CsHg(NO3)Cl2 (P63/mmc) by r²SCAN => average electron effective mass 1.20 m_e
Gd3WB7 (Cmcm), 155Gd Mössbauer spectrum by r²SCAN => average Mössbauer isomer shift (IS) referenced to a source in a matrix of SmPd3 0.40 mm/s
ZrF4 (P-1), at 300 K by r²SCAN => frequency below which phonons contribute 50% of κL 65 1/cm, frequency below which phonons contribute 90% of κL 256 1/cm
MnBO3 (C2/c), at 300 K by r2SCAN+U => a-axis phonon thermal conductivity κph 12 W/mK, phonon thermal conductivity along b 21 W/mK, lattice thermal conductivity along [001] 8.6 W/mK
RhPd2Ga8 (C2/m) by r²SCAN => plasma energy 5.10 eV, RMS Fermi velocity 7.15 ×10⁵ m/s, ρ·λ 14.6 ×10⁻¹⁶ Ω m², plasma frequency along the direction where it is lowest 4.10 eV, ħω_p (max) 6.06 eV, ρλ product along the best axis 11.5 ×10⁻¹⁶ Ω m²
Mg3Zn2Sn (P4/mmm) by r²SCAN => spectral extent of optical hyperbolicity 0.00 eV, average interband ε₂ between 800 and 2500 nm 45
NiFe3N (No. 221) by r²SCAN => average Bader charge of Fe 0.63 e, average Bader charge of Ni -0.34 e, average Bader charge of N -1.56 e
Hg2GeSiP4 (No. 82) by r²SCAN => 11 component of the elastic stiffness tensor in Voigt notation 120 GPa, 12 component of the elastic stiffness tensor in Voigt notation 58.0 GPa, 13 component of the elastic stiffness tensor in Voigt notation 62.3 GPa, 33 component of the elastic stiffness tensor in Voigt notation 112 GPa, 44 component of the elastic stiffness tensor in Voigt notation 56.9 GPa, 66 component of the elastic stiffness tensor in Voigt notation 57.3 GPa
MoW6Nb (No. 123) by LDA => D(E) averaged from about 0.2 eV below to about 0.2 eV above EF 0.404 states/eV per atom
Hg3Zn3SSe5 (P3m1) by HSE12s => calculated band-gap energy 0.62 eV
Hg (No. 191) by r²SCAN => shear modulus μ 2.7 GPa, elastic modulus 7.9 GPa, Poisson's ratio (μ) 0.43, crystallographic density Dx 12.3 g/cm^3, bulk modulus −V(∂P/∂V) 19.9 GPa, elastic anisotropy index Aᵁ 9.0; vs measured: Hg (solid, R-3m): Young's modulus 27.4 GPa (83 K), Poisson's ratio 0.364 (83 K), density 14.19 g/cm³, bulk modulus 38.2 GPa (isothermal)
ZrInAg3Te4 (No. 215) by HSE => calculated min. direct gap 1.93 eV, calculated energy gap including spin-orbit interaction 1.90 eV, calculated minimum direct band gap with spin-orbit coupling 1.92 eV
MnSr2As2 (No. 36) by r2SCAN+rVV10 and HSE06 => static dielectric constant ε0 13.9
SnO(001) covered by BeTe(110) by r2SCAN+rVV10 => work of separation W_sep 0.355 J/m2, minimum distance across the interface d_min 2.53 angstrom, interfacial dipole 0.774 eV
monteponite (CdO), ε_biax = +2% in the (001) plane by r²SCAN => V/N 13.3 Å³/atom; vs measured: unstrained CdO (Fm-3m): volume 12.94 Å³/atom (diffraction)
VTlAsI6 (No. 149) by r2SCAN+U+rVV10 => mh* (ab plane) 6.9 m_e, hole eff. mass (c direction) 6.6 m_e
KPO3 (No. 14), F_O, 4e (0.27, 0.55, 0.03), under optimal growth conditions for forming this defect by r2SCAN with HSE06 band edges => formation energy at the VBM for charge state +1 -2.57 eV, formation energy at the VBM for charge state 0 2.15 eV, formation energy at the VBM for charge state -1 5.85 eV
Pd5Eu (No. 191) by GGA-PBEsol => spin polarization ratio near the Fermi energy 67.09 %, largest on-site spin moment 6.404 Bohr magnetons
beta-TeO3, ε_biax = -3% in the (11-20) plane by GGA-PBEsol => softest optical mode frequency at q = 0 (negative if unstable) 196.4 1/cm, mean high-frequency relative permittivity 5.162, isotropically averaged refractive index n(λ → ∞) 2.272
VInCaCl6 (No. 149) by r2SCAN+U+rVV10 => In quadrupolar coupling magnitude 28.8 MHz, highest nuclear quadrupole resonance frequency of indium 4.80 MHz, principal EFG component Vzz at the V site 7.30 ×10²¹ V/m², quadrupole asymmetry parameter for vanadium 0.00, V quadrupolar coupling magnitude 9.18 MHz, highest nuclear quadrupole resonance frequency of vanadium 1.97 MHz
PbCuF6 (No. 147) by GGA-PBEsol (remark: doubtful) => magnetic moment per atom 0.05 Bohr magnetons per atom
langasite NbFe3Ba3Si2O14 by r2SCAN+U => energy above the convex hull 3 meV atom⁻¹, crystallographic density Dx 4.73 g/cm^3
As2TeSe6 (No. 12) by r2SCAN+rVV10 => CIE 1976 lightness 74, CIELAB red-green coordinate a* -2, CIELAB b* (+ yellow, − blue) -4, colour coordinate C* (CIELAB) 5
Ir2MoMg (No. 123) by r2SCAN+SOC => D(E) averaged from about 0.4 eV below to about 0.4 eV above EF 0.565 states/eV per atom
β-SrCN2 (No. 166), V_Sr by HSE (remark: further charges may be stable) => (0/2-) thermodynamic transition level above the valence band edge 1.35 eV, (0/2-) thermodynamic transition level below the conduction band edge 3.03 eV
HgKAsSe3 (No. 11) by r2SCAN+rVV10 => As quadrupolar coupling magnitude 90.3 MHz, highest nuclear quadrupole resonance frequency of arsenic 45.4 MHz
CsCoMnCl6 (C2) by r2SCAN+U+rVV10 => V/N 29.4 Å³/atom
NiRh5Ir4 (No. 123) by GGA-PBEsol => D(E) averaged from about 0.2 eV below to about 0.2 eV above EF 1.218 states/eV per atom
TaBa2O5 (No. 62) by r²SCAN => ratio of bulk modulus to shear modulus 1.96, speed of sound (longitudinal) 4.47 km/s, transverse speed of sound 2.46 km/s, mean sound speed 2.74 km/s, ΘD 324 K, κ_min 0.82 W/mK
Zr2SiGeO8 (No. 119) by HSE06+BSE => binding energy of the lowest Q = 0 exciton 0.989 eV, E_opt (first bright exciton) 5.751 eV, E_onset (α = 10 μm⁻¹) 5.643 eV, optical reflectivity at a wavelength of 589 nm 11.33 %, index of refraction at 589 nm 2.015
Mo3La2O12 (No. 113) by HSE => calculated band-gap energy 5.21 eV; vs measured: Mo3La2O12 (crystalline Mo3La2O12 with isolated MoO4 tetrahedra, C2/c): band gap 3.6 eV (powder, diffuse reflectance)
TeBr4 (No. 15) by r2SCAN+rVV10 => hole eff. mass (7° from c) 2.1 m_e, hole effective mass along the b axis 4.2 m_e, effective hole mass along a direction tilted 7° from the normal to the b–c plane 7.7 m_e